## cubic Al6O12Sr4Te (I-43m, No. 217)
GW (G0W0 from r2SCAN) results
calculated smallest direct band-gap energy Eg,dir: 4.99 eV
Z factor at the valence band edge: 0.80
CBM quasiparticle weight Z: 0.85
calculated band gap including spin-orbit coupling: 4.81 eV
calculated SOC-corrected minimum direct gap: 4.81 eV

## Bi2WO6 (P2/c)
HSE06 results
calculated smallest direct band-gap energy Eg,dir: 3.63 eV
calculated band gap including spin-orbit coupling: 3.22 eV

## orthorhombic Ca3IrN3 (Cmcm, No. 63)
HSE06 results
calculated smallest direct band-gap energy Eg,dir: 0.42 eV
calculated band gap including spin-orbit coupling: 0.50 eV
calculated SOC-corrected minimum direct gap: 0.57 eV

## cubic Cl8K6Mg (Fm-3m, No. 225)
HSE06 results
calculated smallest direct band-gap energy Eg,dir: 6.30 eV

## tetragonal CH3NdO7S (P4_1, No. 76)
HSE06 results
remark: 4f levels left out
calculated smallest direct band-gap energy Eg,dir: 6.45 eV

## trigonal CuS2Sc (P3m1, No. 156)
r²SCAN results
calculated smallest direct band-gap energy Eg,dir: 1.73 eV
expt.: smallest direct gap = 2.3 eV (optical absorption)

## C10H11ClO2 (P-1)
HSE06 results
calculated smallest direct band-gap energy Eg,dir: 4.06 eV
calculated band gap including spin-orbit coupling: 4.05 eV

## MgB12C2 (C2/c)
HSE06 results
calculated smallest direct band-gap energy Eg,dir: 3.47 eV
calculated band gap including spin-orbit coupling: 3.28 eV

## stannite CdCu2SiTe4
HSE06 results
calculated smallest direct band-gap energy Eg,dir: 1.32 eV
theoretical density: 5.72 g/cm3
formation energy with respect to competing phases: -12 meV per atom
expt.: density = 5.86 g/cm³ (stannite, 300 K, X-ray)

## trigonal AsCsS2Sm2 (P-3m1, No. 164)
HSE06 results
remark: 4f levels left out
calculated smallest direct band-gap energy Eg,dir: 2.01 eV
calculated band gap including spin-orbit coupling: 1.10 eV

## orthorhombic FKNb2O6Sr (Immm, No. 71)
GW (G0W0 from r2SCAN) results
calculated smallest direct band-gap energy Eg,dir: 4.78 eV
Z factor at the valence band edge: 0.75
CBM quasiparticle weight Z: 0.80
calculated band gap including spin-orbit coupling: 3.92 eV
calculated SOC-corrected minimum direct gap: 4.76 eV

## (NH4)2VOF4·H2O (P21/c)
HSE06 results
calculated smallest direct band-gap energy Eg,dir: 4.46 eV

## triclinic Cu4O9P2 (P-1, No. 2)
r²SCAN results
calculated smallest direct band-gap energy Eg,dir: 1.37 eV

## Ac2AsH2I (P-3m1)
HSE06 results
calculated smallest direct band-gap energy Eg,dir: 2.30 eV
calculated band gap including spin-orbit coupling: 2.12 eV
calculated SOC-corrected minimum direct gap: 2.27 eV

## monoclinic Na2PaS6Sm2 (C2/m, No. 12)
r2SCAN+rVV10 results
remark: 4f levels left out
calculated smallest direct band-gap energy Eg,dir: 0.52 eV
calculated band gap including spin-orbit coupling: 0.42 eV

## monoclinic BeGeN2 (P2_1, No. 4)
HSE06 results
calculated smallest direct band-gap energy Eg,dir: 5.04 eV
calculated band gap including spin-orbit coupling: 5.04 eV
theoretical density: 4.99 g/cm3
formation energy with respect to competing phases: -150 meV per atom
expt.: BeGeN2 (Pmc21): band gap = 4.9 eV (powder, diffuse reflectance)

## tetragonal OPb (P4/nmm, No. 129)
B3LYP results
remark: it relaxed far from the starting structure
calculated smallest direct band-gap energy Eg,dir: 3.10 eV
expt.: smallest direct gap = 2.84 eV (300 K, optical absorption)

## orthorhombic H2ITl (Pmmn, No. 59)
HSE06 results
calculated smallest direct band-gap energy Eg,dir: 3.61 eV
calculated band gap including spin-orbit coupling: 3.10 eV
calculated SOC-corrected minimum direct gap: 3.12 eV

## orthorhombic MgS2Zn (Pmc2_1, No. 26)
HSE06 results
calculated smallest direct band-gap energy Eg,dir: 3.89 eV
calculated band gap including spin-orbit coupling: 3.87 eV

## monoclinic MnS4Si (C2/m, No. 12)
HSE06 results
calculated smallest direct band-gap energy Eg,dir: 1.43 eV

## orthorhombic Ca2O4Pb (Pbam, No. 55)
r²SCAN results
calculated smallest direct band-gap energy Eg,dir: 2.21 eV
calculated band gap including spin-orbit coupling: 1.97 eV
expt.: optical gap = 2.94 eV (from a Tauc plot, at an unstated temperature, by diffuse reflectance, on a powder)

## cubic HgS4Zn3 (P-43m, No. 215)
GW (G0W0 from r2SCAN) results
calculated smallest direct band-gap energy Eg,dir: 2.59 eV
Z factor at the valence band edge: 0.77
CBM quasiparticle weight Z: 0.80
calculated band gap including spin-orbit coupling: 2.58 eV
calculated SOC-corrected minimum direct gap: 2.58 eV

## monoclinic Cu2Hf3In2Se8 (C2/m, No. 12)
HSE06 results
calculated smallest direct band-gap energy Eg,dir: 1.32 eV
calculated band gap including spin-orbit coupling: 1.17 eV
calculated SOC-corrected minimum direct gap: 1.26 eV

## AgCuIn2Sn2S8 (Imm2)
r²SCAN results
calculated smallest direct band-gap energy Eg,dir: 0.86 eV
calculated band gap including spin-orbit coupling: 0.75 eV